We ran r²SCAN+U on monoclinic Ba2MnSi2O7 (010) [C2/c, monoclinic] (2 Ba termination above 2 O, from the bulk band edges) and found that its surface electron affinity is -0.7 eV.
We ran r²SCAN on orthorhombic Zr4In2AlGa [Cmmm, orthorhombic] (1 + 1 superlattice) and found that its computed bandgap energy is 0.0 eV.
When Sr2BiRuO6 [P21/c] is calculated with r²SCAN, the splitting between the top valence band and the next same-spin band is 0.01 eV.
When I4/mmm MoSi2(001) on R-3m BaSiF6(10-10) is calculated with r²SCAN+rVV10 (remark: this method failed a lab check: work of separation), the interfacial work of separation is 0.313 J/m².
When (C3H6O)(Br2) [C2/c] is calculated with r²SCAN+rVV10, the convex hull distance ΔE_hull is 156 meV/atom, the cohesive energy of the solid is 3.87 eV/atom and the density ρ is 2.35 g/cm³.
When K3NaTc2O8 [C2/m] is calculated with r²SCAN, the average technetium spin moment with its induced spin polarisation included is 0.99 μ_B.
When triclinic C2H9ClFeN3O3S [P-1, triclinic] is calculated with r²SCAN+rVV10, the electron DOS effective mass is 14 mₑ, the effective density of states for electrons at T = 300 K is 1.3e+21 cm⁻³, the energy distance from the lowest conduction band to the next is 0.43 eV, the hole mass is 9.0 mₑ, the effective hole mass for density of states calculations is 10 mₑ and the 300 K effective density of valence-band states NV is 7.9e+20 cm⁻³.
We ran PBEsol on tetragonal Co4Si5 [I4/mmm, tetragonal] and found that its D(E) averaged from about 0.2 eV below to about 0.2 eV above EF is 0.437 states/eV per atom.
When rhombohedral LiClF6 [R-3, rhombohedral] is calculated with PET-MAD-S 1.6 (machine-learned potential) (remark: doubtful: it relaxed to a cell whose proportions differ from the given one's by over 8%), the Hill shear modulus is 6.72 GPa, the Young's modulus E in the Hill approximation is 17.18 GPa, the elastic stiffness constant C11 is 14.31 GPa, the elastic stiffness constant C12 is 5.38 GPa, the elastic stiffness constant C13 is 8.62 GPa and the elastic stiffness constant C33 is 70.99 GPa.
We ran HSE06 with spin–orbit coupling on holes in Cs2NaBiCl6 [Fm-3m] and found that its 300 K Seebeck coefficient when doped to 1e+18 carriers per cubic centimeter is 726 μV/K, its 300 K Seebeck coefficient when doped to 1e+19 carriers per cubic centimeter is 527 μV/K, its 300 K Seebeck coefficient when doped to 1e+20 carriers per cubic centimeter is 328 μV/K and its 300 K Seebeck coefficient when doped to 1e+21 carriers per cubic centimeter is 123 μV/K.
We ran r²SCANh on Bi4O3(BO3)2 [P21/c] and found that its volume per atom is 14 A^3/atom. Experiment gives Bi4O3(BO3)2 (P21/c) a volume of 13.55 Å³/atom (diffraction).
When tetragonal SrPbSe2 [P4/mmm, tetragonal] is calculated with r²SCAN+rVV10 shifted to the HSE06 gap, the index of refraction at 589 nm for light polarized perpendicular to the c-axis is 4.08 and the refractive index nc at 589 nm is 3.99.
We ran r²SCAN on V5Al [Cmmm] and found that its average Bader charge of V is 0.06 e and its average Bader charge of Al is -0.30 e.
When the (100) surface of Y2Mo2C3 [C2/m] (ending in half a plane of C over Y) is calculated with r²SCAN, the mean in-plane tensile surface stress is 0.0 N/m.
We ran r²SCAN on Zn2InSbO6 [R3] (remark: signs depend on the cell's orientation) and found that its piezoelectric tensor component e11 is -0.32 C/m2, its piezoelectric tensor component e14 is -0.05 C/m2, its piezoelectric tensor component e15 is -0.36 C/m2, its piezoelectric tensor component e22 is 0.02 C/m2, its piezoelectric tensor component e31 is -0.89 C/m2 and its piezoelectric tensor component e33 is -0.56 C/m2.
We ran r²SCAN+rVV10 on orthorhombic La3YSe6 [Pnnm, orthorhombic] and found that its convex hull distance ΔE_hull is 0.0 meV/atom, its cohesive energy of the solid is 5.65 eV/atom and its density ρ is 5.92 g/cm³.
We ran r²SCAN+U on triclinic GdVO3 [P-1, triclinic] and found that its elastic constant C44 is 66.4 GPa, its elastic constant C55 is 67.4 GPa, its elastic constant C66 is 54.1 GPa, its elastic constant C14 is 8.1 GPa, its elastic constant C15 is 19.1 GPa and its elastic constant C16 is -13.1 GPa.
We ran r²SCAN on monoclinic Li2TaO3 [P2_1/m, monoclinic] and found that its formation energy per atom is -2.6 eV/atom.
We ran r²SCAN+U on rhombohedral CrVMo2O6 [R3, rhombohedral] and found that its root-mean-square displacement of oxygen along the c axis at 298 K is 0.072 Å and its rms displacement of O perpendicular to c at 298 K is 0.068 Å.
When monoclinic Ba3Ir2Sn4 [C2/m, monoclinic] is calculated with r²SCAN, the elastic constant C46 is -1.3 GPa.
When VNi2Si2 [I4/mmm] is calculated with r²SCAN (remark: doubtful), the lowest zone-center optical phonon frequency (negative if imaginary) is 162.8 1/cm.
We ran r²SCAN on monoclinic Mg3Al2N4 [C2/c, monoclinic] (at 600 K) and found that its median phonon MFP for thermal transport is 15 nm, its median speed of heat-carrying phonons is 5.8 km/s and its median heat-carrier lifetime is 2.4 ps.
We ran r²SCAN on tetragonal CeRuAsO [P4/nmm, tetragonal] and found that its formation energy per atom is -2.1 eV/atom.
When hexagonal Zr4AsP3 [P-6m2, hexagonal] is calculated with r²SCAN, the density ρ is 5.79 g/cm³, the formation energy with respect to competing phases is 1 meV/atom, the cohesive energy of the solid is 6.00 eV/atom and the D(EF) is 0.29 per eV per atom.